crystal & space group & functional & atomic volume [Å3/atom] & experiment \\
\hline
intermetallic WCu & P-3 & r2SCAN meta-GGA & 13.8 & - \\
potassium rhodium bromide KRhBr4 & C2/c & r2SCAN+rVV10 & 31.0 & - \\
xenotime thulium(III) phosphate & - & BLYP & 12.1 & volume 11.62 Å³/atom (diffraction) \\
TlCeH2Br8 & P-1 & r2SCAN+rVV10 & 30.7 & - \\
cesium calcium indium selenide CsCaInSe3 & Cmcm & r2SCAN+rVV10 & 32.5 & - \\
La3Ag2Ga & P4/mmm & r2SCAN meta-GGA & 27.4 & - \\
cubic indium monophosphide & F-43m & DFT (PBEsol) & 25.4 & volume 25.03 Å³/atom (diffraction) \\
intermetallic CaNiZn4 & Pmma & r2SCAN meta-GGA & 16.7 & - \\